Measurements on GeS0.25Se0.75 (alloy, Pnma) find a band gap of 1.27 eV (nanostructure, diffuse reflectance). r²SCAN gives Ge4Se3S (space group Pmn21) a calculated band gap of 1.0 eV.

r2SCAN+rVV10 predicts that monoclinic As1 K2 Se3 (space group C2/m, no. 12) has a calculated band gap of 1.5 eV.